First-principles data

Formula & Symmetry & Case & Functional & Remark & Bulk modulus [GPa] & measured \\
\hline
cubic yttrium scandium oxide (Y$_3$ScO) & Pm$\bar{3}$m, no. 221 & - & r²SCAN & - & 66 & - \\
tetragonal NBT & P4mm, no. 99 & - & GGA-PBEsol & doubtful: it relaxed to a cell whose proportions differ from the given one's by over 8% & 73 & - \\
rhombohedral ferric bromide & R$\bar{3}$, no. 148 & - & r²SCAN+U+rVV10 & - & 18 & - \\
ScVO4 & P2/c & - & r²SCAN & - & 158 & ScVO4 (zircon, I41/amd): bulk modulus = 178 GPa (300 K, high-pressure powder XRD) \\
perovskite potassium trifluorozincate & Pm$\bar{3}$m, no. 221 & geometry optimized with r2SCAN & AFQMC, under hydrostatic pressure & in a supercell of 5 atoms, carried to the infinite crystal by the RPA & 73 & bulk modulus = 79.97 GPa (perovskite, 295 K, adiabatic, ultrasonic pulse) \\
monoclinic Lu$_6$Si$_4$O$_{17}$ & P2/c, no. 13 & - & r²SCAN & - & 132 & - \\
monoclinic K$_6$Si$_2$OS$_6$ & P2$_1$/c, no. 14 & - & r²SCAN+rVV10 & - & 26 & - \\
rhombohedral Ti$_3$B$_2$C$_2$ & R$\bar{3}$m, no. 166 & - & GGA-PBEsol & - & 262 & - \\
orthorhombic intermetallic CoPd$_2$ & Cmcm, no. 63 & - & EAM (force field) & - & 202 & - \\
hexagonal intermetallic YGa$_2$ & P6/mmm, no. 191 & - & GGA-PBEsol & - & 82 & - \\
Zr2Ga3 & Fdd2 & - & r²SCAN & - & 122 & - \\
tetragonal intermetallic La$_4$ZnGa$_3$ & I4/mmm, no. 139 & - & r²SCAN & - & 54 & - \\
monoclinic tantalum niobium selenide (TaNb$_2$Se$_4$) & C2/m, no. 12 & - & r²SCAN & - & 94 & - \\
rhombohedral cesium lithium neptunium oxide (Cs$_2$LiNp$_3$O$_{12}$) & R$\bar{3}$m, no. 166 & - & r²SCAN & - & 48 & - \\
monoclinic calcium hafnium zirconium nitride (Ca$_3$HfZr$_2$N$_6$) & C2/m, no. 12 & - & r²SCAN & - & 177 & - \\
tetragonal Cs$_5$AgO$_2$Se & P4/mmm, no. 123 & - & r²SCAN+rVV10 & - & 23 & - \\
trigonal intermetallic CoAu$_3$Sn$_4$ & P$\bar{3}$m1, no. 164 & - & HSE & - & 100 & - \\
HfMn2Cu2Zn & Imm2 & - & MACE-MPA-0 (machine-learned potential) & - & 129 & - \\
orthorhombic intermetallic MoRh$_2$Cu & Pmmn, no. 59 & - & r²SCAN & - & 260 & - \\
YCo3Sn2 & P6/mmm & - & r²SCAN & - & 113 & - \\
monoclinic intermetallic Y$_3$Ga$_4$Al$_7$ & C2/m, no. 12 & - & r²SCAN & - & 83 & - \\
orthorhombic intermetallic Dy$_3$Ir$_3$Ga$_8$ & Immm, no. 71 & - & r²SCAN & - & 112 & - \\
monoclinic magnesium manganese scandium sulfide (Mg$_2$MnSc$_3$S$_8$) & C2/m, no. 12 & - & r²SCAN & - & 74 & - \\
double perovskite Sr$_2$LuNbO$_6$ & - & - & r²SCAN & - & 154 & - \\
rhombohedral Si$_4$GeSn$_3$ & R3m, no. 160 & - & PET-OMAD-S (machine-learned potential) & - & 60 & - \\
monoclinic V$_4$CN & P2$_1$/c, no. 14 & - & r²SCAN & - & 265 & - \\
cubic barium metal & Im$\bar{3}$m, no. 229 & - & BLYP & - & 8 & bulk modulus = 10.3 GPa (300 K) \\
rhombohedral Ti$_3$CH$_2$ & R3m, no. 160 & - & r²SCAN & - & 160 & - \\
NaOsO3 & R-3 & - & r²SCAN & - & 88 & NaOsO3 (orthorhombic perovskite, Pnma): bulk modulus = 152 GPa (synchrotron XRD compression to 41 GPa) \\
tetragonal barium copper telluride (Ba$_2$CuTe$_4$) & P$\bar{4}$m2, no. 115 & - & r²SCAN & - & 41 & - \\
tetragonal MgCdZnHgS$_4$ & I$\bar{4}$, no. 82 & - & r²SCAN & - & 64 & - \\
ZrGaAl2 & I4/mmm & - & vdW-DF3-opt1 & - & 107 & - \\